Calculated properties

Q: What does r2SCAN shifted to the HSE06 gap give for KNaSO$_{4}$ in No. 164?
A: The refractive index at 589 nm (across c) is 1.54 and the refractive index at 589 nm (along c) is 1.56.
Experimentally, KNaSO4 (P3m1) has a refractive index of 1.494 (powder, at 589 nm, along c, grain immersion). Experimentally, KNaSO4 (phase not stated) has a refractive index of 1.49 (at 589 nm, in the basal plane).

Q: What does r2SCAN shifted to the HSE06 gap + SOC give for BiTaO4 in C2/c?
A: The refractive index at 589 nm (at 21° from c) is 2.06, the refractive index at 589 nm (along b) is 2.46 and the refractive index at 589 nm (at 44° from a) is 2.47.

Q: What does r2SCAN shifted to the HSE06 gap give for BaPbSi2O6 in Cmcm?
A: The refractive index at 589 nm (along a) is 1.81, the refractive index at 589 nm (along b) is 1.78 and the refractive index at 589 nm (along c) is 1.81.

Task: estimate the r2SCAN+U shifted to the HSE06 gap result for CaLaFeVO6 in P1.
Answer: refractive index at 589 nm (at 26° from c) 2.31, refractive index at 589 nm (at 18° from a) 2.37 and refractive index at 589 nm (at 21° from b) 2.39

Q: What does r2SCAN+rVV10 shifted to the HSE06 gap give for HgNpGeI$_{6}$ in No. 149?
A: The refractive index at 589 nm (across c) is 2.56 and the refractive index at 589 nm (along c) is 2.35.

Q: What does r2SCAN+rVV10 shifted to the HSE06 gap give for Y$_{4}$Te$_{2}$SeS$_{4}$ in No. 12?
A: The refractive index at 589 nm (along b) is 2.74, the refractive index at 589 nm (at 52° from a) is 2.80 and the refractive index at 589 nm (at 37° from c) is 3.13.

Task: estimate the r2SCAN shifted to the HSE06 gap result for TlNpO$_{3}$(TeO$_{3}$) in No. 1.
Answer: refractive index at 589 nm (at 35° from a) 1.96, refractive index at 589 nm (at 53° from c) 2.15 and refractive index at 589 nm (at 40° from c) 2.28

Task: estimate the r2SCAN shifted to the HSE06 gap result for Na2Ag3F8 in P-1.
Answer: refractive index at 589 nm (at 42° from c) 1.57, refractive index at 589 nm (at 34° from a) 1.68 and refractive index at 589 nm (at 24° from b) 1.80

Task: estimate the r2SCAN shifted to the HSE06 gap result for Sm$_{6}$TcO$_{12}$ in No. 148.
Answer: refractive index at 589 nm (across c) 2.29 and refractive index at 589 nm (along c) 2.24

Q: What does r2SCAN+rVV10 shifted to the HSE06 gap give for C$_{17}$H$_{16}$N$_{2}$O$_{4}$ in No. 2?
A: The refractive index at 589 nm (at 39° from b) is 1.56, the refractive index at 589 nm (at 4° from a) is 1.81 and the refractive index at 589 nm (at 33° from c) is 1.95.

Q: What does r2SCAN shifted to the HSE06 gap give for Na$_{2}$LiIrH$_{6}$ in No. 164?
A: The refractive index at 589 nm (across c) is 1.78 and the refractive index at 589 nm (along c) is 1.83.

Q: What does r2SCAN+rVV10 shifted to the HSE06 gap give for K$_{2}$PbZn$_{2}$S$_{4}$ in No. 12?
A: The refractive index at 589 nm (at 36° from c) is 2.41, the refractive index at 589 nm (along b) is 2.47 and the refractive index at 589 nm (at 14° from a) is 2.52.

Q: What does r2SCAN shifted to the HSE06 gap give for Rb$_{2}$NaBO$_{3}$ in No. 5?
A: The refractive index at 589 nm (at 41° from c) is 1.58, the refractive index at 589 nm (along b) is 1.61 and the refractive index at 589 nm (at 30° from a) is 1.62.

Task: estimate the r2SCAN+rVV10 shifted to the HSE06 gap result for TlHoSe$_{2}$ in No. 166.
Answer: refractive index at 589 nm (across c) 2.97 and refractive index at 589 nm (along c) 3.11

Q: What does r2SCAN shifted to the HSE06 gap give for BaCaPtO$_{3}$ in No. 12?
A: The refractive index at 589 nm (along c) is 2.36, the refractive index at 589 nm (perpendicular to the bc plane) is 2.41 and the refractive index at 589 nm (along b) is 2.59.

Task: estimate the r2SCAN shifted to the HSE06 gap result for Ba$_{3}$RhO$_{5}$ in No. 127.
Answer: refractive index at 589 nm (across c) 2.20 and refractive index at 589 nm (along c) 2.63